- tetragonal Ti₅Be₂B₄ [P4̄m2, tetragonal]: r²SCAN (remark: the magnetic order is undecided) maximum atomic magnetic moment μ_max 0.33 μ_B, spontaneous magnetization 0.03 T, Fermi-level spin polarization magnitude 5 %, energy advantage of parallel spin alignment over the best alternative arrangement 0.0 meV per magnetic atom
- orthorhombic Sr₂Pt [Pnma, orthorhombic]: r²SCAN width of the photon-energy range with indefinite permittivity 0.00 eV, chroma √(a*² + b*²) 33, L* 79, a* value -5, yellowness (b*) 32, smallest eigenvalue of the plasma frequency tensor 1.89 eV
- BeZn2S3 [P3m1], (11-20) surface, 7.3 Å film: PBEsol surface energy σ 0.50 J/m²
- (POBr3)2(Br2) [P-1]: PBE+D3 calculated density 3.20 g/cm3
- cubic LiZrIrSn [F4̄3m, cubic]: r²SCAN enthalpy of formation -0.46 eV per atom
- trigonal KInSn₂S₆ [P3̄1m, trigonal]: PBE calculated smallest direct band-gap energy Eg,dir 1.79 eV
- Tl2AgCuTe2 [Pmn21]: r2SCAN+rVV10 volume 26.4 Å3/atom
- trigonal In₃Ta₃O₆(BO₃)₂ [P31m, trigonal]: r2SCAN+rVV10 volume 13.3 Å3/atom
- tetragonal RbHgBr [P4/nmm, tetragonal]: HSE06 volume 56.3 Å3/atom
- CdTe [P63/mmc]: PET-OMat-S (machine-learned potential) volume 29.3 Å3/atom; vs observed: CdTe (F-43m): volume = 34.01 Å³/atom (diffraction)
- hexagonal WIr₂B₃ [P6̄m2, hexagonal], no spin: r²SCAN calculated density 15.31 g/cm3, energy of cohesion 6.94 eV per atom, N(EF) 0.55 per eV per atom
- MgV2N4 [R-3m]: r2SCAN+rVV10 enthalpy of formation -0.91 eV per atom